CoIr in Pnma by r2SCAN => shear modulus μ 124 GPa, elastic modulus 322 GPa
monostrontium ruthenate in Pnma by r2SCAN => shear modulus μ 77 GPa; vs experimental value: shear modulus 60.1 GPa (sound velocities)
Han purple (BaCuSi2O6) in I4/mmm by r2SCAN => shear modulus μ 31.5 GPa, elastic modulus 84.3 GPa, transverse contraction ratio 0.34, crystallographic density Dx 4.22 g/cm3, bulk modulus 74.5 GPa, universal anisotropy index A^U 5.2
Y2Bi2O7 in P21 by r2SCAN => shear modulus μ 50.7 GPa, elastic modulus 132 GPa, transverse contraction ratio 0.30, crystallographic density Dx 7.34 g/cm3, bulk modulus 108 GPa, universal anisotropy index A^U 0.10
Cd3In2Se6 in R3 by r²SCAN+rVV10 => shear modulus μ 14 GPa, elastic modulus 37 GPa
FeCrMoO6 in P21/c by r²SCAN+U => shear modulus μ 64 GPa, elastic modulus 170 GPa
Cs2Ca2HfTa2O10 in P21/c by r2SCAN => shear modulus μ 44 GPa, elastic modulus 108 GPa
chalcopyrite ZnGeSb2 by r²SCAN+rVV10 => shear modulus μ 32 GPa, elastic modulus 81 GPa
La2Pd3InGa4 in P-4m2 by r2SCAN => shear modulus μ 30.4 GPa, elastic modulus 82.6 GPa, transverse contraction ratio 0.36, crystallographic density Dx 8.05 g/cm3, bulk modulus 97.7 GPa, universal anisotropy index A^U 0.98
Zr10C9 in C2/c by r2SCAN => shear modulus μ 158 GPa, elastic modulus 377 GPa, transverse contraction ratio 0.20, crystallographic density Dx 6.46 g/cm3, bulk modulus 207 GPa, universal anisotropy index A^U 0.01
Li2Cr2O7 in C2/c by r2SCAN => shear modulus μ 21 GPa, elastic modulus 52 GPa
C10H12N6O2 in P21/c by r²SCAN+rVV10 => shear modulus μ 5.7 GPa, elastic modulus 15.3 GPa, transverse contraction ratio 0.35, crystallographic density Dx 1.55 g/cm3, bulk modulus 15.6 GPa, universal anisotropy index A^U 4.7
SrPt2P in P6222 by r2SCAN => shear modulus μ 30.8 GPa, elastic modulus 85.4 GPa, transverse contraction ratio 0.38, crystallographic density Dx 10.6 g/cm3, bulk modulus 123 GPa, universal anisotropy index A^U 0.02
Nb3W4Mo in P4/mmm by r2SCAN => shear modulus μ 99.5 GPa, elastic modulus 264 GPa, transverse contraction ratio 0.33, crystallographic density Dx 13.9 g/cm3, bulk modulus 258 GPa, universal anisotropy index A^U 0.27
Sr5AgIn4 in P4/mmm by r2SCAN => shear modulus μ 18.3 GPa, elastic modulus 45.7 GPa, transverse contraction ratio 0.25, crystallographic density Dx 5.10 g/cm3, bulk modulus 30.8 GPa, universal anisotropy index A^U 1.0
La2ScTiO6 in P21/c by r²SCAN+U => shear modulus μ 57.0 GPa, elastic modulus 154 GPa, transverse contraction ratio 0.35, crystallographic density Dx 5.98 g/cm3, bulk modulus 166 GPa, universal anisotropy index A^U 1.3